Within r2SCAN, In₂NpCl₃F₃ [Amm2, orthorhombic] is found to have a total magnetic moment per atom of 0.33 Bohr magnetons per atom. monolayer PtSTe stacked on monolayer platinum diselenide was studied in r2SCAN+rVV10 with HSE06 band edges, where its electron barrier from PtSe₂ into PtSTe equals 0.144 eV. Within r2SCAN, CaNi₃P₂ (calcium nickel phosphide) [C2/m, monoclinic] is found to have a bulk resistivity times mean free path along the axis where the product is largest of 22.6 ×10⁻¹⁶ Ω m². CS₂ [P4₂/mnm, tetragonal] (P = 0.5 GPa) was studied in rVV10 (remark: without LO-TO splitting), where its highest optical phonon frequency at Γ equals 1477 1/cm. When CS2 (Cmce) at ambient pressure is measured, the highest zone-centre phonon is 1530 cm⁻¹ (ATR infrared). Within r2SCAN, Na₃Ag₃Bi₂ intermetallic [R-3m, rhombohedral] is found to have a reciprocal of the direction-averaged inverse hole effective mass of 0.226 mₑ and a 50th-percentile optical transition energy of 1.951 eV. Within r2SCANh, ordered BeSnAs₁.₅P₀.₅ [C2, monoclinic] is found to have a mean atomic volume of 21.5 A^3/atom. The point defect V_Te in BiTeO₄ [C2, monoclinic] (4c site (0.23, 0.63, 0.64), most favorable growth conditions for this defect) was studied in r2SCAN with HSE06 band edges (remark: further charges may be stable), where its energy of defect formation with the Fermi level at the gap centre equals 5.11 eV. Within r2SCAN+rVV10, Cu₄ScO₅ (copper scandium oxide) [I4/m, tetragonal] is found to have a highest magnetic moment on any atom of 0.52 Bohr magnetons, a volume magnetization μ0M of 0.36 T, a modulus of the electron spin polarization P(EF) of 100 % and an energy of the lowest non-ferromagnetic order relative to the ferromagnetic state of 13 meV per magnetic atom. EuNiAtO₆ [P312, trigonal] was studied in r2SCAN+U, where its volume magnetization μ0M equals 0.77 T. Y₃RhCu₃ intermetallic [C2/m, monoclinic] was studied in r2SCAN, where its ε1 at 633 nm equals -4.4 and its imaginary part of the relative permittivity at 633 nm equals 18. Within DD-RSH-CAM, the point defect Tiᵢ in Ruddlesden-Popper Sr₂TiO₄ is found to have a charge-state transition level (4+/3+) referenced to the VBM of 4.23 eV. Within PBEsol, Tl₂HSBr [P2₁/m, monoclinic] (uniaxially strained by -2% along [100]) is found to have a static dielectric constant κ of 31.5. Ti₃Co₂Ni intermetallic [P4/mmm, tetragonal] was studied in r2SCAN, where its shortest Ti–Co bond length equals 2.57 angstrom and its shortest Ti–Ni bond length equals 2.59 angstrom. BaSe₂S [P2₁, monoclinic] was studied in HSE06, where its calculated band gap equals 2.08 eV. Within r2SCAN, LaScCu₃ intermetallic [Cmcm, orthorhombic] is found to have an energy width ΔE of the hyperbolic window of 0.00 eV and an average imaginary part of the interband relative permittivity (800–2500 nm) of 50. Within Meep, on r2SCAN, ZrTa₄N₆ (zirconium tantalum nitride) [P6₃22, hexagonal] is found to have a wire-grid extinction ratio (ER) at λ = 248 nm of 55.7 dB and a pass-axis transmittance of the wire grid at 248 nm of 41 %. Zr₂MoPt intermetallic [P4/mmm, tetragonal] was studied in r2SCAN, where its bulk resistivity times mean free path along the axis where the product is largest equals 17.0 ×10⁻¹⁶ Ω m². K3SmU2S6 [C2/m] was studied in HSE06 (remark: 4f levels left out), where its calculated smallest direct band-gap energy Eg,dir equals 0.74 eV. SrNpVO₆ (strontium neptunium vanadium oxide) [P312, trigonal] was studied in r2SCAN shifted to the HSE06 gap, where its refractive index in the long-wavelength limit equals 2.20, its optical dielectric constant equals 4.83, its refractive index at 589 nm equals 2.37, its static electronic birefringence equals 0.384, its birefringence Δn at 589 nm equals 0.555 and its energy at which direct absorption first reaches 1 per micrometre equals 2.46 eV. Within r2SCAN, In₇PAs₄Sb₂ [R3m, rhombohedral] is found to have a frequency of the lowest Γ-point optical mode (negative values denote imaginary frequencies) of 22.87 1/cm, a directionally averaged lattice thermal conductivity κL at 300 K of 11.07 W/m-K, a κL perpendicular to c at 300 K of 11.86 W/m-K and an orientation-averaged phonon thermal conductivity at 300 K for isotopically pure material of 11.10 W/m-K. cubic Mn₃Ga [Fm-3m, cubic] was studied in OFR2, where its formation energy per atom equals -0.10 eV/atom. Within r2SCAN+rVV10, Ba₇As₃ (barium arsenide) [P6₃mc, hexagonal] is found to have a G of 11.7 GPa, an elastic modulus of 29.4 GPa, a Poisson ratio of 0.25, a ρ_calc of 4.66 g/cm3, a bulk modulus (K) of 19.5 GPa and an A^U of 0.16. Electrons in the conduction band of YZrF₇ (yttrium zirconium fluoride) [P2₁, monoclinic] was studied in HSE06 + SOC, where its thermopower S with 1e+18 carriers/cm³ at 900 K equals -797 uV/K, its thermopower S with 1e+19 carriers/cm³ at 900 K equals -598 uV/K, its thermopower S with 1e+20 carriers/cm³ at 900 K equals -400 uV/K and its thermopower S with 1e+21 carriers/cm³ at 900 K equals -203 uV/K. Within r2SCAN+U+rVV10, CdCoCl₄ (cadmium cobalt chloride) [C2/m, monoclinic] is found to have an E_hull of 16 meV per atom and a ρ_calc of 3.80 g/cm3. Within HSE06, BaY₂CoO₅ (barium yttrium cobalt oxide) [Pnma, orthorhombic] is found to have a calculated smallest direct band-gap energy Eg,dir of 3.70 eV. Within r2SCAN, Sr₂RhO₄ (strontium rhodium oxide) [I4₁/acd, tetragonal] is found to have a bulk elastic modulus of 131 GPa. Ca₂Cu₃AlSn₄ intermetallic [P-4m2, tetragonal] was studied in TM, where its density of states within about 0.2 eV of the Fermi energy equals 0.262 states/eV per atom. Mn₃Fe₂Nb(PO₄)₆ [P1, triclinic] was studied in r2SCAN+U, where its Vzz(Nb) equals -5.45 ×10²¹ V/m², its Nb quadrupolar asymmetry parameter ηQ equals 0.89, its size of the Nb NMR quadrupolar coupling CQ equals 42.2 MHz and its highest-frequency Nb NQR line equals 6.55 MHz. Within PBEsol with the coupling to phonons, Zr3AlC4 [Pm-3m] is found to have a γ of 10.29 mJ/(mol K²). Sr3AsCl3 [Pm-3m] was studied in r2SCAN+rVV10, where its Cl quadrupolar asymmetry parameter ηQ equals 0.00, its size of the Cl NMR quadrupolar coupling CQ equals 7.88 MHz and its highest-frequency Cl NQR line equals 3.94 MHz. Within r2SCAN, La₃Co₂Sn₄ intermetallic [C2/m, monoclinic] is found to have a bulk resistivity times mean free path along the axis where the product is largest of 50.4 ×10⁻¹⁶ Ω m². Within r2SCAN, Ca₃Rh₇Zn₂ intermetallic [R-3m, rhombohedral] is found to have a shortest Rh–Zn bond length of 2.55 angstrom, a nearest-neighbour spacing d(Rh–Rh) of 2.61 angstrom, a shortest Ca–Rh bond length of 3.03 angstrom and a shortest Ca–Zn bond length of 3.09 angstrom.